First-principles data

## CuPt-ordered InAlP2 in R3m
PET-OMAD-S (machine-learned potential) results
lowest optical phonon at the zone centre (negative if imaginary): 69.11 cm⁻¹
mean linear thermal expansion coefficient at 300 K: 3.739 10⁻⁶/K
mean Grüneisen parameter at 300 K: 0.517
heat capacity at constant pressure at 300 K: 87.24 J/(mol K)
entropy at 298.15 K: 107.64 J/(mol K)

## KClO4 in C2/c
PBEsol, harmonic results
ratio of the lowest phonon gap's upper edge to its lower (1 if there is no gap) by PBEsol: 2.68
zero-point energy by PBEsol: 79.3 meV per atom
vibrational entropy at 298 K by PBEsol: 163.2 J/(mol K)
harmonic heat capacity at 298 K by PBEsol: 103.8 J/(mol K)
experimental value: KClO4 (Pnma): standard entropy 151 J/(mol K) (298.15 K, evaluated compilation), heat capacity 26.33 cal/(mol K) (298 K)

## NiSi2P3 in Imm2
r²SCAN, quasi-harmonic to first order, at constant pressure, with the electrons' part, if any results
heat capacity at constant pressure at 300 K by r2SCAN: 123.6 J/(mol K)

## InNi3N in Pm-3m
PBEsol results
lowest optical phonon at the zone centre (negative if imaginary): 120.3 cm⁻¹
mean linear thermal expansion coefficient at 300 K: 10.99 10⁻⁶/K
mean Grüneisen parameter at 300 K: 2.110
heat capacity at constant pressure at 300 K: 112.75 J/(mol K)
entropy at 298.15 K: 145.35 J/(mol K)

## MgO in Fm-3m
PBE results
mean linear thermal expansion coefficient at 300 K: 11.61 10⁻⁶/K
mean Grüneisen parameter at 300 K: 1.597
heat capacity at constant pressure at 300 K: 38.50 J/(mol K)
entropy at 298.15 K: 28.88 J/(mol K)
experimental value: linear thermal expansion coefficient 13 10⁻⁶/K (mean up to 1000 C), Grüneisen parameter 1.5 (rock salt), heat capacity 37.15 J/(mol K) (single crystal, 298 K, macrocrystal), standard entropy 26.78 J/(mol K) (298 K)

## AlAs
LDA results
mean linear thermal expansion coefficient at 300 K: 3.855 10⁻⁶/K
mean Grüneisen parameter at 300 K: 0.537
heat capacity at constant pressure at 300 K: 44.04 J/(mol K)
entropy at 298.15 K: 54.52 J/(mol K)
experimental value: linear thermal expansion coefficient 5.2 10⁻⁶/K (300 K), Grüneisen parameter 0.66 (high-temperature value, thermal expansion), heat capacity 45.8 J/(mol K) (zincblende, single crystal), standard entropy 60.2 J/(mol K) (cubic, 298 K)

## Lu3Si5H in P-62m, element: Si
a learned potential, harmonic, at constant volume, on a structure that the potential relaxed and DFT didn't results
harmonic heat capacity at 298 K by a learned potential: 186.3 J/(mol K)

## NiCaF6 in R-3
r²SCAN+U, harmonic, at constant volume results
harmonic heat capacity at 298 K by r2SCAN+U: 159.2 J/(mol K)

## NaScSe2 in R-3m
PET-OMAD-S (machine-learned potential) results
entropy at 298.15 K: 141.40 J/(mol K)

## Sr(OH)2·H2O in Pc
r²SCAN+rVV10, harmonic, at constant volume results
harmonic heat capacity at 298 K by r2SCAN: 110.4 J/(mol K)

## half-Heusler NiLuSb in F-43m
PET-OMAD-S (machine-learned potential) results
lowest optical phonon at the zone centre (negative if imaginary): 156.0 cm⁻¹
mean linear thermal expansion coefficient at 300 K: 11.22 10⁻⁶/K
mean Grüneisen parameter at 300 K: 1.738
heat capacity at constant pressure at 300 K: 73.17 J/(mol K)
entropy at 298.15 K: 112.32 J/(mol K)

## Ca3Y5As4 in R-3m, element: Ca
PBEsol, harmonic results
ratio of the lowest phonon gap's upper edge to its lower (1 if there is no gap) by PBEsol: 1
zero-point energy by PBEsol: 26.2 meV per atom
vibrational entropy at 298 K by PBEsol: 443 J/(mol K)
mean frequency of Ca's vibrations by PBEsol: 106 cm⁻¹
mean force constant of Ca by PBEsol: 28 N/m

## Tl12PdAc4 in Im-3m
PBEsol, quasi-harmonic to first order, at constant pressure, with the electrons' part, if any results
heat capacity at constant pressure at 300 K by PBEsol: 442 J/(mol K)

## CuV2S4 in Fd-3m, double counting: fixed, kelvin: 600
PBEsol+DMFT at 600 K with a fixed double counting results
magnetic ions' share of the states at the poorer edge of the gap by DMFT, taken as 0 if there is no gap or a wide band sets it: 0.0 %
electronic heat capacity coefficient by DMFT: 30.8 mJ/(mol K²)

## B2 AlCo in Pm-3m
PET-OMAD-S (machine-learned potential) results
mean linear thermal expansion coefficient at 300 K: 9.535 10⁻⁶/K
mean Grüneisen parameter at 300 K: 1.626
heat capacity at constant pressure at 300 K: 43.46 J/(mol K)
entropy at 298.15 K: 41.92 J/(mol K)
experimental value: standard entropy 54.4 J/(mol K) (cubic, 298 K)

## rock-salt ScBi in Fm-3m
PBEsol results
heat capacity at constant pressure at 300 K: 48.76 J/(mol K)
entropy at 298.15 K: 80.08 J/(mol K)

## Ir2SnSe2S in Pm, element: Sn
a learned potential, harmonic, on a structure that the potential relaxed and DFT didn't results
ratio of the lowest phonon gap's upper edge to its lower (1 if there is no gap) by a learned potential: 1.11
zero-point energy by a learned potential: 35.2 meV per atom
vibrational entropy at 298 K by a learned potential: 188.4 J/(mol K)
mean frequency of Sn's vibrations by a learned potential: 154 cm⁻¹
root-mean-square displacement of Sn along one axis at 298 K by a learned potential: 0.076 Å

## K3Sm(BO3)2 in Pnma
r²SCAN, quasi-harmonic to first order, at constant pressure, with the electrons' part, if any results
heat capacity at constant pressure at 300 K by r2SCAN: 222 J/(mol K)

## AlB2-type TiB2
PBEsol results
mean linear thermal expansion coefficient at 300 K: 4.689 10⁻⁶/K
mean Grüneisen parameter at 300 K: 1.291
heat capacity at constant pressure at 300 K: 43.68 J/(mol K)
entropy at 298.15 K: 27.165 J/(mol K)
experimental value: linear thermal expansion coefficient 8.1 10⁻⁶/K (commercial ceramic), heat capacity 10.57 cal/(mol K) (293 K), standard entropy 28.5 J/(mol K) (298.15 K)

## KLaTe2 in P-3m1, element: K
r²SCAN+rVV10, harmonic results
ratio of the lowest phonon gap's upper edge to its lower (1 if there is no gap) by r2SCAN: 1
zero-point energy by r2SCAN: 17.5 meV per atom
vibrational entropy at 298 K by r2SCAN: 186.4 J/(mol K)
harmonic heat capacity at 298 K by r2SCAN: 98.0 J/(mol K)
mean frequency of K's vibrations by r2SCAN: 103 cm⁻¹
root-mean-square displacement of K along one axis at 298 K by r2SCAN with dispersion forces: 0.155 Å

## BeZnGe2N4 in Pc, element: Ge
a learned potential, harmonic, at constant volume, on a structure that the potential relaxed and DFT didn't results
harmonic heat capacity at 298 K by a learned potential: 127.2 J/(mol K)

## Li2TlInO4 in I-4m2, temperature: 300
PET-OMAD, anharmonic (SCPH), at 300 K (on a structure that the potential relaxed and DFT didn't) results
volume at 300 K by SCPH in a learned potential: 11.74 Å³ per atom
vibrational entropy at 300 K by SCPH in a learned potential: 189.6 J/(mol K)

## PbAgLi2 in F-43m
PBEsol results
lowest optical phonon at the zone centre (negative if imaginary): 111.2 cm⁻¹
mean linear thermal expansion coefficient at 300 K: 23.45 10⁻⁶/K
mean Grüneisen parameter at 300 K: 1.576
heat capacity at constant pressure at 300 K: 96.32 J/(mol K)
entropy at 298.15 K: 147.00 J/(mol K)

## CdGeN2 in R3m
PBEsol results
lowest optical phonon at the zone centre (negative if imaginary): 82.78 cm⁻¹
mean linear thermal expansion coefficient at 300 K: 5.637 10⁻⁶/K
thermal expansion coefficient across the c axis at 300 K: 7.768 10⁻⁶/K
thermal expansion coefficient along the c axis at 300 K: 1.376 10⁻⁶/K
mean Grüneisen parameter at 300 K: 0.894
heat capacity at constant pressure at 300 K: 78.12 J/(mol K)